* monoclinic HfO2 (space group #14): r²SCAN average volume per atom 11.5 Å³/atom [experimental value: volume = 11.53 Å³/atom (diffraction)]
* ZrSeS on Bi2Te2S: r2SCAN+rVV10 Eb 13.8 meV Å⁻², van der Waals gap 3.46 angstrom, interlayer dipole step 0.129 eV
* AuPO4 (space group #15): GGA-PBEsol (remark: doubtful: two programs disagree under PBEsol) average linear CTE at 300 K 4.515 ppm/K
* ordered Fr2Se0.5S2.5 (space group #8): GGA-PBEsol average volume per atom 34.9 Å³/atom
* HfTiAg2Ge4 (space group #99): r²SCAN Hf 5d orbital occupancy per atom 3.2, occupied Hf 5d band center relative to the Fermi level -2.50 eV, Ti 3d orbital occupancy per atom 3.0, occupied Ti 3d band center relative to the Fermi level -1.57 eV, Ag 4d orbital occupancy per atom 9.8, occupied Ag 4d band center relative to the Fermi level -5.18 eV
* GaO (space group #44): HSE computed smallest valence-to-conduction band separation at the same k-point 2.84 eV, computed Eg (with SOC) 2.82 eV
* Fr2CuAmBr6 (space group #225): r2SCAN+rVV10 unsigned on-site spin magnetic moment (Cu, w/ SOC) 0.16 μ_B, unsigned on-site spin magnetic moment (Am, w/ SOC) 5.84 μ_B, net μ_spin (SOC) 5.85 μB per formula unit
* Ba2ZrIrO6 (space group #225): r²SCAN Ir–O nearest-neighbor distance 2.01 angstrom, Zr–O nearest-neighbor distance 2.09 angstrom, Ba–O nearest-neighbor distance 2.90 angstrom
* Ar(110)/CdP2(100) heterointerface: r2SCAN+rVV10 with HSE06 band edges valence band offset Ev(Ar) − Ev(CdP2) -6.15 eV, conduction band offset Ec(Ar) − Ec(CdP2) 2.14 eV
* Li4Pm3TmTe8 (space group #166): HSE (remark: 4f levels left out) computed band-gap energy 1.38 eV
* Ca5Ge3O11 (space group P-1), interstitial Ca: r2SCAN with HSE06 band edges (remark: further charges may be stable) (0/2+) transition level above the valence band 3.65 eV, (0/2+) transition level below the conduction band 1.54 eV
* Sr2Cu3Ga5 (space group #115): r²SCAN resistivity–mean free path product along the worst axis 56.0 ×10⁻¹⁶ Ω m²
* ZnGa4As4S (space group R3m), electrons: HSE06 with spin–orbit coupling maximum S²σ/τ at 300 K 7.4 ×10¹⁰ W/(m K² s), maximum S²σ/τ at 600 K 28 ×10¹⁰ W/(m K² s), maximum S²σ/τ at 900 K 60 ×10¹⁰ W/(m K² s)
* alpha-TeO2 (space group #92): r²SCAN Fröhlich polaron binding energy Ep (hole) 220 meV, Fröhlich polaron binding energy Ep (electron) 144 meV
* InTe (space group #160), electron transport: HSE06 with spin–orbit coupling thermopower S with 1e+18 carriers/cm³ at 900 K -570 uV/K, thermopower S with 1e+19 carriers/cm³ at 900 K -397 uV/K, thermopower S with 1e+20 carriers/cm³ at 900 K -212 uV/K, thermopower S with 1e+21 carriers/cm³ at 900 K -84 uV/K
* Ba3Pt2Sb3 (space group #63): r2SCAN+rVV10 plasma frequency 2.89 eV, rms electron group velocity at EF 4.89 ×10⁵ m/s, resistivity–mean free path product (ρλ) 30.0 ×10⁻¹⁶ Ω m², minimum plasma energy ħω_p 1.79 eV, highest plasma frequency ωp in any direction 3.83 eV, resistivity × MFP along the best axis 17.8 ×10⁻¹⁶ Ω m²
* IrRhNi2 (space group I-4m2), (100) surface, 5.4 Å film: HISS+SOC computed band-gap energy 0.00 eV
* C3H6N8 (space group #2), 1 GPa: HSE06+D3(BJ) (remark: doubtful) hole effective mass (harmonic mean over directions) 2.618 m_e
* Hf2RhAl3 (space group #194): r²SCAN electric field gradient Vzz at Al -1.37 ×10²¹ V/m², asymmetry parameter η of the Al EFG tensor 0.25, magnitude of the Al quadrupole coupling constant 4.85 MHz, Al NQR frequency ν_NQR (highest line) 1.44 MHz
* K2PtF6 (space group #164), at T = 300 K: r²SCAN phonon thermal conductivity along the a axis 0.94 W/mK, κ_lat (b axis) 0.94 W/mK, c-axis phonon thermal conductivity kph 0.92 W/mK
* Sc4Ni2Rh (space group #166): r²SCAN CIELAB lightness L* 72, color coordinate a* 1, colour coordinate b* 4, CIE 1976 a,b chroma 4
* LuInO2F2 (space group #7): WC (remark: doubtful: it includes the strain energy of another functional's geometry) E_f -2.98 eV/atom
* C16H10O2S (space group #2): r2SCAN+rVV10 C 2p orbital occupancy per atom 2.8, occupied C 2p band centre relative to the VBM -4.79 eV, H 1s orbital occupancy per atom 0.7, occupied H 1s band centre relative to the VBM -5.64 eV, O 2p orbital occupancy per atom 4.6, occupied O 2p band centre relative to the VBM -3.39 eV
* Ti2CuSb3 (space group P-4m2): r²SCAN Fermi-level DOS projected onto Ti 3d orbitals (per eV per Ti atom) 1.24, Fermi-level DOS projected onto Cu 3d orbitals (per eV per Cu atom) 0.14, Fermi-level DOS projected onto Sb 5s orbitals (per eV per Sb atom) 0.009, Fermi-level DOS projected onto Sb 5p orbitals (per eV per Sb atom) 0.22
* HgCdSeTe (space group #25), Pmm2 site ordering, fraction of unlike pairs = 67%: GGA-PBEsol energy relative to the ordered P-4m2 structure 2.733 meV/atom
* K2Zr3Pd9P7 (space group #174): r²SCAN magnetization M 0.00 Bohr magnetons per atom
* HfTaC (space group #62): r²SCAN Hf 5d orbital occupancy per atom 3.0, occupied Hf 5d band center relative to the Fermi level -2.56 eV, Ta 5d orbital occupancy per atom 3.8, occupied Ta 5d band center relative to the Fermi level -2.70 eV, C 2p orbital occupancy per atom 3.3, occupied C 2p band center relative to the Fermi level -4.14 eV
* monoclinic Ga2O3, Zn_Ga: HSE (remark: shallow levels aren't counted) max. stable charge state 1 e, most negative stable charge state -1 e
* TiHf2NbC4 (space group #25): MACE-MPA-0 (machine-learned potential) G_VRH 191.2 GPa, VRH Young's modulus 465.2 GPa, Voigt-Reuss-Hill Poisson ratio ν_VRH 0.216, polycrystalline P-wave velocity 7.396 km s⁻¹, transverse wave speed cT in a polycrystalline solid 4.449 km s⁻¹, elastic Debye temperature θD 644.8 K
* ThFe2SiC (space group Cmcm): r²SCAN compression modulus 144 GPa
* K4Ru2OCl10 (space group #139), F_O: r2SCAN+rVV10 with HSE06 band edges (0/+) donor level above the valence band 1.18 eV, (0/+) donor level below the conduction band 0.38 eV
* SrCaMgSbAs (space group #36), V_As: r2SCAN+rVV10 with HSE06 band edges (+/2+) double donor level above the valence band 0.19 eV, (+/2+) double donor level below the conduction band 1.37 eV, (0/+) donor level above the valence band 1.21 eV, (0/+) donor level below the conduction band 0.35 eV